Hf5O2N5 (Cm, No. 8)
functional: r²SCAN
Fermi-level density of states: 0.083 per eV per atom

MnAl2PbO6 (R3, No. 146)
functional: HSE06
remark: not the ground state
magnetic moment: 0.30 Bohr magnetons per atom

o-hafnium(IV) oxide (Pca21, No. 29), (H_i–Ti_Hf) defect complex
functional: r²SCAN
remark: some electrons of Ti_Hf–H_i(-6) may be the host's own; Ti_Hf–H_i(-6) may not be converged
(3−/6−) defect level above the top of the valence band: 5.02 eV

ordered Ga0.875Al0.125As (F-43m, No. 216), Si_Ga, Wyck. 4a, frac. coords. 0 0 0
functional: DD-RSH-CAM
remark: further charges may be stable
(+/0) defect level above the top of the valence band: 1.64 eV
(+/0) defect level below the bottom of the conduction band: 0.00 eV

chalcostibite CuSbS2 (Pnma), Co on Cu's site, in the growth that favours it most
functional: r2SCAN+rVV10 with HSE06 band edges
formation energy with the Fermi level at midgap: 0.62 eV

Mg2CdS3 (Fdd2), (100) surface
functional: r²SCAN
surface energy γ: 0.60 J/m²

MgCd3Zn2Te6 (Cm, No. 8)
functional: HSE06
theoretical energy gap: 1.82 eV

Sc9Te2 (Cmc21, No. 36)
functional: r²SCAN
modulus of elasticity in shear: 37.9 GPa
tensile modulus: 95.2 GPa
lateral contraction ratio ν: 0.25
ρ: 4.15 g/cm3
modulus of hydrostatic compression: 64.5 GPa
Ranganathan–Ostoja-Starzewski anisotropy index: 0.54

ordered InPSTe2.5Se0.5 (P1, No. 1)
functional: r²SCAN
lowest optical-branch frequency at the BZ center (negative for an imaginary mode): 29.67 cm-1

ordered Mg0.5Zn0.5La (Fm-3m, No. 225)
functional: r2SCAN+D3(BJ)-ATM
density of states within about 0.2 eV of the Fermi energy: 0.943 states/eV per atom
average vF: 3.636 10⁵ m/s

BaMn2P2 (I4/mmm, No. 139)
functional: r²SCAN
√⟨u²⟩ per Cartesian component for Ba at 298 K: 0.109 Å
√⟨u²⟩ per Cartesian component for Mn at 298 K: 0.088 Å
√⟨u²⟩ per Cartesian component for P at 298 K: 0.089 Å

Ca4Ni3(CN)2C (C2/m, No. 12)
functional: r²SCAN
absorptive part of the interband relative permittivity at 3 eV: 5.8
absorptive part of the interband relative permittivity at 5 eV: 3.8

1T-TaS2 (P-3m1)
functional: BEEF-vdW
density of states within about 0.2 eV of the Fermi energy: 0.530 states/eV per atom
average vF: 4.972 10⁵ m/s
Voigt–Reuss–Hill shear modulus: 21.57 GPa
isotropic Young's modulus in the Voigt–Reuss–Hill (VRH) scheme: 52.86 GPa
C11: 152.7 GPa
C12: 31.60 GPa

amorphous Al68Mg32 oxide
functional: r2SCAN+rVV10
remark: a learned potential made the glass; this method failed its lab check; its conductivities tend to be low
κAF(300 K): 1.50 W/m-K
thermal diffusivity D at T = 300 K: 0.601 mm²/s

orthorhombic Ba2ZnSb2(010) covered by cubic CaTe(100)
functional: r2SCAN+rVV10
interfacial work of separation: 0.412 J/m²
shortest film–substrate distance: 3.51 Å
interfacial dipole energy: 0.488 eV

ordered CuBTe1.5S0.5 (C2, No. 5)
functional: PBEsol
ρ: 6.150 g/cm3
mean nearest-neighbour distance: 2.146 Å
lattice constant a: 11.37 Å
b lattice parameter: 5.549 Å
c-axis length: 5.379 Å
β (conventional cell): 116.2 deg

Sillén-type BaBiO2Br (Cmcm, No. 63)
functional: r²SCAN
nearest-neighbour Bi–O distance: 2.20 Å
nearest-neighbour Ba–O distance: 2.66 Å
nearest-neighbour Ba–Br distance: 3.42 Å

Pt3AlO8 (R-3m, No. 166)
functional: r2SCAN+rVV10
Fermi-level density of states: 0.32 per eV per atom

PrZnSbO (P4/nmm, No. 129)
functional: r²SCAN
remark: 4f levels left out
energy above hull (E_hull): 0.0 meV atom⁻¹
ρ: 6.75 g/cm3
formation energy with SOC: -1.824 eV atom⁻¹

2H-carborundum, H_Si, 1 out of 24
functional: PBEsol+SOC
net spin magnetic moment per cell: 1 Bohr magnetons
largest on-site spin moment: 0.300 Bohr magnetons
highest atom-resolved orbital moment mL in absolute value: 0.000 Bohr magnetons

Ru2ZnSi2 (P4/mbm, No. 127)
functional: r²SCAN
⟨V_Bader⟩(Ru): 16.5 Å³
⟨V_Bader⟩(Zn): 12.4 Å³
⟨V_Bader⟩(Si): 11.2 Å³

wurtzite AlAs (P63mc)
functional: r2SCAN+rVV10
cell volume per atom: 22.7 Å³ per atom
experiment: AlAs (F-43m): volume 22.67 Å³/atom (diffraction)

1T-rhodium ditelluride
functional: r2SCAN+rVV10
cell volume per atom: 24.0 Å³ per atom
experiment: RhTe2 (Pa-3): volume 22.27 Å³/atom (diffraction)

Ho4NiB14 (P4/mnc, No. 128)
functional: r²SCAN
spectral reflectance R(λ) at 450 nm: 35 %
spectral reflectance R(λ) at 550 nm: 46 %
spectral reflectance R(λ) at 633 nm: 47 %
spectral reflectance R(λ) at 650 nm: 48 %